composition	unit cell volume (lab-measured)
MoTe2 (C7, P63/mmc, 6 atoms per cell)	149.4 Å³, or 24.90 Å³ per atom
BaSi2H6O8 (P21/c, Z = 4, diffraction)	702.1 Å³, or 10.32 Å³ per atom
BH5CSN2 (Pnma, Z = 4, diffraction)	448.6 Å³, or 11.22 Å³ per atom
K2Hg(CN)4 (spinel-type, Fd-3m, Z = 8, 298 K, neutron powder diffraction)	2089 Å³, or 23.74 Å³ per atom
Sr0.5Zr2(PO4)3 (alloy, R-3, hexagonal axes, 105 atoms per cell, ceramic, XRD Rietveld refinement)	1532 Å³, or 14.59 Å³ per atom
Ba2CoWO6 (Fm-3m, Z = 4, diffraction)	533 Å³, or 13.33 Å³ per atom
LaTl (Pm-3m, Z = 1, diffraction)	60.98 Å³, or 30.49 Å³ per atom
KAuO2 (Pmmm, 4 atoms per cell, diffraction)	63.01 Å³, or 15.75 Å³ per atom
K2Fe2H8C4Cl2O13 (Fdd2, 248 atoms per cell, 100 K, diffraction)	3122 Å³, or 12.59 Å³ per atom
Lu2O3 (Ia-3, Z = 16)	1122 Å³, or 14.02 Å³ per atom
CuH3C4IBrN2 (Cmce, Z = 16, 296 K, diffraction)	3093 Å³, or 16.11 Å³ per atom
Bi4Ti3O12 (orthorhombic Aurivillius (m = 3), B2cb, Aea2, 76 atoms per cell, powder, 295 K, B2cb setting, XRPD)	967.2 Å³, or 12.73 Å³ per atom
PbSbO2Cl (Cmcm, 20 atoms per cell)	373.8 Å³, or 18.69 Å³ per atom
Fe2C7S2O7 (Pnma, 72 atoms per cell, diffraction)	1233 Å³, or 17.13 Å³ per atom
LiH3C3N3ClO3 (R3m, hexagonal axes, Z = 3, 298 K, diffraction)	486.1 Å³, or 11.57 Å³ per atom
BiNa (L1_0, P4/mmm, Z = 1)	57.46 Å³, or 28.73 Å³ per atom